[HSE06 hybrid DFT] hexagonal SrZn2 (space group P6/mmm): theoretical band gap E_g = 0.00 eV
[r2SCAN meta-GGA] MoNi4 (space group I4/m), +3% biaxial strain in the (001) plane, other dimensions held: theoretical band gap E_g = 0.00 eV; vs lab value: unstrained MoNi4 (I4/m): band gap = 0 eV (metallic, no gap)
[HSE06 hybrid DFT] tetragonal HgAu2SiS4 (space group I-42m): theoretical band gap E_g = 0.69 eV
[HSE06 hybrid DFT] orthorhombic K2SiN2 (space group Ibam): theoretical band gap E_g = 3.21 eV
[r2SCAN+rVV10] antifluorite Rb2O (space group Fm-3m): theoretical band gap E_g = 1.79 eV
[DFT (PBEsol)] bromide of Millon's base (Hg2NBr): theoretical band gap E_g = 1.03 eV
[HSE06 hybrid DFT] monoclinic ordered FeTe0.5Se1.5 (space group Pm): theoretical band gap E_g = 0.00 eV
[HSE06+D3(BJ)] Hf3SnSe3Te5 (space group P3m1), at 3 GPa: theoretical band gap E_g = 0.00 eV
[N12] monoclinic AlInTa2O8 (space group Cm), using the InFeTa2O8 cell parameters: theoretical band gap E_g = 3.94 eV
[r2SCAN meta-GGA] cubic Ba2MgSn (space group Fm-3m): theoretical band gap E_g = 0.00 eV
[r2SCANh] cubic Co3O4 (space group Fd-3m): theoretical band gap E_g = 2.65 eV
[MS1] cubic Mg6TiO8 (space group Fm-3m), [001] axis strained uniaxially by +0.75%: theoretical band gap E_g = 4.22 eV
[HISS+SOC] trigonal In6P2AsSb3 (space group P3m1) (remark: doubtful: so small a gap may close between the k-points): theoretical band gap E_g = 0.02 eV
[QSGW] GaAlInB2N5 (space group Cm): theoretical band gap E_g = 3.85 eV
[DFT (PBEsol)] Co3Fe (space group P63/mmc): theoretical band gap E_g = 0.00 eV
[r2SCAN meta-GGA] gray As (space group R-3m), [1-100] axis strained uniaxially by +1%: theoretical band gap E_g = 0.00 eV; vs lab value: unstrained As (amorphous): band gap = 1.18 eV (300 K)
[r2SCAN+U] Ca2Cr2O5 (space group Ima2): theoretical band gap E_g = 1.10 eV
[G0W0 with spin-orbit coupling] monoclinic AgCdAlTe3 (space group Cm): theoretical band gap E_g = 1.46 eV
[HSE06 hybrid DFT] β-Sr2GeN2 (110) surface, slab thickness = 9.7 Å: theoretical band gap E_g = 1.06 eV
[HSE06 with spin-orbit coupling] trigonal AgScTe2 (space group P3m1): theoretical band gap E_g = 0.93 eV
[r2SCAN+rVV10] rhombohedral MnGe6Se8 (space group R-3): theoretical band gap E_g = 0.14 eV
[DFT (PBEsol)] Au2CdGeSe2Te2 (space group Fmm2): theoretical band gap E_g = 0.00 eV
[DFT (PBEsol)] TlInPbBr2I2 (space group Cm): theoretical band gap E_g = 1.52 eV
[r2SCAN+U+rVV10] triclinic Cs6Co3Br14 (space group P1): theoretical band gap E_g = 0.00 eV
[HSE06 hybrid DFT] monoclinic Ti2Co2BiSb (space group Pm): theoretical band gap E_g = 1.25 eV
[HISS] tetragonal MoNi (space group P4/nmm), using the TaNi cell parameters: theoretical band gap E_g = 0.00 eV
[HSE06 hybrid DFT] tetragonal Ba2Ca2Sb2S (space group I4/mmm): theoretical band gap E_g = 1.09 eV
[HSE06 hybrid DFT] triclinic NaNbO3 (space group P-1): theoretical band gap E_g = 5.20 eV; vs lab value: NaNbO3 (Pbcm): band gap = 3.26 eV
[HSE06 hybrid DFT] tetragonal PuS2 (space group P4/nmm): theoretical band gap E_g = 0.00 eV
[RS-DDH] rhombohedral La2ZnHfO6 (space group R-3): theoretical band gap E_g = 6.42 eV
[HSE06 hybrid DFT] cubic LaGaO3 (space group Pm-3m): theoretical band gap E_g = 4.73 eV; vs lab value: LaGaO3 (Pnma): band gap = 4.4 eV
[r2SCAN meta-GGA] HfSiO4 (space group P63mc): theoretical band gap E_g = 5.36 eV; vs lab value: HfSiO4 (amorphous): band gap = 6.0 eV